Calculated properties

formula & symmetry & case & method & result & experiment \\
\hline
Ag8In3Sn & R3m & - & r2SCAN & unit-cell parameter a 5.555 Å; c 27.11 Å; calculated density 9.119 g cm⁻³; average nearest-neighbor distance ⟨d$_{NN}$⟩ 2.916 Å; minimum distance from In to its nearest neighbors 3.204 Å; maximum first-shell In–neighbour separation r$_{max}$ 3.426 Å & - \\
Lu$_3$Au$_3$Sb$_4$ & I-43d & Hf replacing Lu, substitution level 1/12 & r2SCAN & unit-cell parameter a 9.770 Å; mean dopant-site bond length (CN = 12) 3.215 Å; relative change in volume per atom -0.656 % & - \\
Ti$_3$MoAl$_2$ & P4/mmm & at p = 6 GPa & r2SCAN & unit-cell parameter a 3.186 Å; c 9.120 Å; calculated density 5.265 g cm⁻³; average nearest-neighbor distance ⟨d$_{NN}$⟩ 2.704 Å; minimum distance from Mo to its nearest neighbors 2.670 Å; maximum first-shell Mo–neighbour separation r$_{max}$ 3.186 Å & - \\
Y$_2$PdGa & Fm-3m & - & r2SCAN & unit-cell parameter a 7.088 Å; calculated density 6.601 g cm⁻³; average nearest-neighbor distance ⟨d$_{NN}$⟩ 3.069 Å; closest atom–atom distance 3.069 Å & - \\
monoclinic strontium aluminate & - & - & vdW-DF2 & unit-cell parameter a 5.268 Å; cell length b 8.999 Å; c 8.596 Å; β 93.51 deg & a = 8.447, b = 8.816, c = 5.163 Å (diffraction, on the paper's own axes) \\
bismuth(III) sulfide & Pccn & +2.4% equibiaxial strain in (001) & r2SCAN & unit-cell parameter a 5.754 Å; cell length b 16.13 Å; c 6.606 Å; calculated density 5.569 g cm⁻³; average nearest-neighbor distance ⟨d$_{NN}$⟩ 2.585 Å; minimum distance from Bi to its nearest neighbors 2.569 Å & unstrained Bi2S3 (orthorhombic, Pnma): density = 6.78 g/cm³ (298 K) \\
In3Al2AsSb4 & R3m & -2% biaxial strain in the (10-10) plane & PBEsol & unit-cell parameter a 4.481 Å; c 53.29 Å; calculated density 5.260 g cm⁻³; average nearest-neighbor distance ⟨d$_{NN}$⟩ 2.650 Å; minimum distance from Al to its nearest neighbors 2.433 Å; maximum first-shell Al–neighbour separation r$_{max}$ 2.701 Å & - \\
Cd$_5$HgO$_6$ & C2/m & - & r2SCAN & unit-cell parameter a 5.806 Å; cell length b 10.03 Å; c 5.804 Å; calculated density 8.965 g cm⁻³; average nearest-neighbor distance ⟨d$_{NN}$⟩ 2.331 Å; conventional-cell β 109.8 deg & - \\